At the r²SCAN+U level, spinel cobalt manganite shows a ΔE_f of -1.8 eV atom⁻¹. At the r2SCAN level, NpNi2Si2 (neptunium nickel silicide) (space group I4/mmm) shows a ΔE_f of -0.7 eV atom⁻¹. At the HSE06@PBE level, C2K2MgO6 (space group R-3m) shows a theoretical minimum vertical band gap of 6.239 eV. At the r2SCAN level, the Tm-Mg-Zn compound TmMgZn4 (space group F-43m) shows a ΔE_f of -0.3 eV atom⁻¹. According to r2SCAN, white tin (tin) ((001) biaxial strain, ε_∥ = +4.5%, ε_⊥ = 0) has a DOS near E_F (about ±0.2 eV) of 0.501 states/eV per atom, a Fermi velocity averaged over the Fermi surface of 12.62 10⁵ m/s, an intraband plasma frequency ω_p (isotropic average) of 8.754 eV, a bare in-plane plasma frequency ω_p,ab of 9.058 eV, an ω_p ∥ c of 8.112 eV and a bulk resistivity × MFP, directional mean of 8.790 10⁻¹⁶ Ω m². At the LDA level, Ti2NbCN2 (space group I4mm) shows a DOS near E_F (about ±0.2 eV) of 0.311 states/eV per atom. According to r2SCAN, tetragonal yttrium phosphate has a V/N of 12 Å³/atom. In the lab, it shows a volume of 11.94 Å³/atom (diffraction). At the PBE level, InGaN2 (indium gallium nitride) (space group Pmn2_1) shows a lattice parameter along the a axis of 3.387 Å, a lattice parameter b of 5.945 Å, a lattice constant c of 5.479 Å, a density ρ of 6.398 g/cm3, a mean nearest-neighbour (NN) spacing of 2.013 Å and a shortest nearest-neighbor distance of 1.949 Å. At the r2SCAN level, sulvanite-type copper tantalum sulfide shows an effective mass of electrons of 1.26 m0. According to r2SCAN, ScIr4InAs (scandium iridium indium arsenide) (space group P4/mmm) has a density ρ of 14.61 g/cm3, a cohesive energy per atom of 5.67 eV atom⁻¹ and a N(E_F) of 0.33 per eV per atom. According to r²SCAN+rVV10, hexachloroethane (C2Cl6) (space group C2/m) has a ΔE_f of -0.3 eV atom⁻¹. At the revTPSS level, CaNi2As2 (calcium nickel arsenide) (space group I4/mmm) (remark: doubtful: it includes the strain energy of another functional's geometry) shows a ΔE_f of -0.7 eV atom⁻¹. At the r2SCAN level, the Sr-Rh-Pb compound SrRhPb3 (space group I4mm) shows a net magnetization of 0.0 μ_B/atom. At the DFT (r²SCAN) level, manganochromite (manganese chromite) shows a r2SCAN mean-field band gap underlying one-shot GW of 2.17 eV. At the r2SCAN level, FO6P2Y (space group C2/m) shows a theoretical lowest direct bandgap of 6.39 eV. At the LDA level, a 2D form of tin(IV) fluoride (SnF4) (space group I4/mmm) (3L) shows an energy of cleavage of 0.5 J/m^2.